We ran r²SCAN+rVV10 on KNa2Bi3 [Pmmm] and found that its energy width ΔE of the transparent range above the lowest plasmon resonance is 0.14 eV, its hyperbolic bandwidth is 2.18 eV, its chroma C* is 1, its CIELAB lightness is 84, its CIELAB a* is 0.00 and its CIELAB b* is 0.00.
We ran r²SCAN with independent particles and HSE06's gap, at long wavelengths on HgTe2O5 [Pbcn] and found that its IPA birefringence Δn(0) in the static limit is 0.026 and its independent-particle refractive index in the long-wavelength limit is 2.07.
When NiCr2GeO6 [R3] is calculated with r²SCAN, the volumetric mass density is 5.72 g/cm3, the decomposition energy (negative if stable) is 27 meV/atom and the crystal binding energy relative to isolated atoms is 5.24 eV per atom.
When FeGe2Se5 [C2221] is calculated with r²SCAN, the site magnetic moment (max.) is 3.25 Bohr magnetons, the net magnetization is 0.00 T and the ferromagnetic stabilization energy relative to the lowest competing magnetic order is -177 meV per magnetic atom.
When K2ZnO2 [Ibam] is calculated with r²SCAN+rVV10, the volumetric mass density is 3.56 g/cm3, the decomposition energy (negative if stable) is -19 meV/atom and the crystal binding energy relative to isolated atoms is 3.37 eV per atom. Measurements on it find a density of 3.45 g/cm³ (single crystal, X-ray density).
When Ga4As3SCl [Pmn21] (temperature: 300, bands: hse06, carriers: electrons, doping: 19) is calculated with AMSET (r²SCAN's bands fitted to HSE06's, with spin-orbit coupling), the S (AMSET, ne = 10¹⁹ cm⁻³, T = 300 K) is -112 uV/K.
When Ti2PtAl [P3m1] is calculated with PBEsol, the frequency of the lowest Γ-point optical mode (negative values denote imaginary frequencies) is 95.98 1/cm.
We ran r²SCAN+U on CoCrVO5 [C2/c] and found that its volumetric mass density is 4.25 g/cm3.
We ran r²SCAN on Mn3PN4 [P-43m] and found that its volumetric mass density is 4.82 g/cm3, its crystal binding energy relative to isolated atoms is 4.68 eV per atom and its N(EF) is 0.17 per eV per atom.
When wurtzite boron nitride is calculated with PET-OMat-S (machine-learned potential), the frequency of the lowest Γ-point optical mode (negative values denote imaginary frequencies) is 456.4 1/cm, the orientation-averaged phonon thermal conductivity at 300 K is 629.2 W/mK, the 300 K lattice thermal conductivity (LTC) transverse to the c axis is 650.3 W/mK, the c-axis component of the lattice thermal conductivity tensor at 300 K is 586.9 W/mK and the directionally averaged lattice thermal conductivity at 300 K without isotope scattering is 1170 W/mK. In experiments on BN (P63/mmc), the thermal conductivity is 4.8 W/(m K) (along c, 295 K, time-domain thermoreflectance). In experiments on BN (hexagonal, P63/mmc), the thermal conductivity is 585 W/(m K) (in the basal plane, bulk, boron-10 isotopically enriched). In experiments on BN (phase not stated), the thermal conductivity is 60 W/(m K) (ceramic, 298 to 373 K).
When rock-salt ScP [Fm-3m] is calculated with CHGNet 0.3.0 (machine-learned potential), the polycrystalline longitudinal sound velocity is 5.622 km/s, the isotropic aggregate VS is 2.692 km/s and the elastic Debye temperature θD is 337.8 K.
When a sulfur atom occupying an arsenic lattice site (S_As) (next to 4 Ga) in AlGa4As5 [I-4] (site fraction 1/15) is calculated with r²SCAN, the cell length a is 8.978 Å, the lattice constant c is 5.685 Å, the mean dopant–neighbour distance over the 4 closest atoms is 2.477 Å and the relative variation of the volume per atom is 0.603 %.
We ran r²SCAN on TaWCu2 [Fm-3m] and found that its frequency of the lowest Γ-point optical mode (negative values denote imaginary frequencies) is 111.2 1/cm.
We ran PBE on La3V2N7 [I4/mmm] and found that its volume per atom is 13 Å^3/atom.
We ran RPBE on Rb2Se3 [Cmc21] (under uniaxial strain of -2.25% in the [010] direction) and found that its conduction-band effective mass is 0.47 m_0.
When NiPdS2 [P-4m2] is calculated with r²SCAN, the volumetric mass density is 5.55 g/cm3, the crystal binding energy relative to isolated atoms is 4.11 eV per atom and the N(EF) is 0.12 per eV per atom.
When TiTaAl2 [I4/mmm] is calculated with PET-OMat-S (machine-learned potential), the formation energy from the elements is -0.3 eV per atom.
When Ag substituting for Mg (10-fold site) in Mg4AlSb [R-3m] (1 in 16) is calculated with PBEsol, the electronic DOS in a window of about ±0.4 eV centered on the Fermi energy is 0.229 states/eV per atom.
When a two-dimensional (2D) nanosheet of MoSSe [P-3m1] (5-layer stack) is calculated with PET-OMAD-S+D3(BJ) (machine-learned potential), the cleaving energy is 0.9 J m⁻².
When Na5Bi4Te [Pmmm] is calculated with optB86b-vdW, the net magnetization is 0.0 μB per atom.
We ran r²SCAN on Na2CdSiO4 [Pmn21] and found that its net magnetization is 0.0 μB per atom.
We ran PBEsol on VF4 [P21/c] and found that its bandwidth of the frontier d states is 1.35 eV, its maximum hopping amplitude t_max of the frontier d bands is 0.151 eV, its dimension of the network formed by the dominant hoppings tij is 2 and its energy spread of the frontier d-orbital levels is 0.41 eV.
We ran r²SCAN on BaNdO(BO3) [P-6m2] and found that its electronic part of the relative permittivity (εel) is 3.49, its frequency of the lowest Γ-point optical mode is 85 1/cm, its maximum phonon frequency ω_max at Γ (with NAC) is 1365 1/cm and its mean polar phonon frequency is 96 1/cm.
When MgSnI4 [P-3m1] is calculated with G0W0 with the Wannier-Mott model (from r²SCAN) (remark: with the binding by the Wannier-Mott model), the calculated optical energy gap from BSE on top of G0W0 is 2.95 eV.
We ran r²SCAN on Sr2LuAlO5 [Ima2] and found that its net magnetization is 0.0 μB per atom.
When LiUSiO5 [Cc] is calculated with HSE06, the volume per atom is 14 Å^3/atom.
When CrWF6 [R-3] is calculated with r²SCAN+rVV10, the decomposition energy (negative if stable) is 150 meV/atom.
When Cs2PbCl2F4 [I4/mmm] is calculated with r²SCAN+rVV10, the decomposition energy (negative if stable) is 29 meV/atom.
We ran WC on NbWC2 [P-6m2] and found that its electronic DOS in a window of about ±0.2 eV centered on the Fermi energy is 0.436 states/eV per atom.
When Mg2Zr [P63/mmc] is calculated with r²SCAN, the volumetric mass density is 3.50 g/cm3, the crystal binding energy relative to isolated atoms is 2.96 eV per atom and the N(EF) is 0.66 per eV per atom.
When Mn2FeNi [P4/mmm] is calculated with r²SCAN, the formation energy from the elements is -0.1 eV per atom.
We ran GFN1-xTB (tight binding) on delta-titanium(III) nitride (at 4.5 GPa) and found that its volume per atom is 9 Å^3/atom. Experiment gives TiN (Fm-3m) at ambient pressure a volume of 9.49 Å³/atom (diffraction).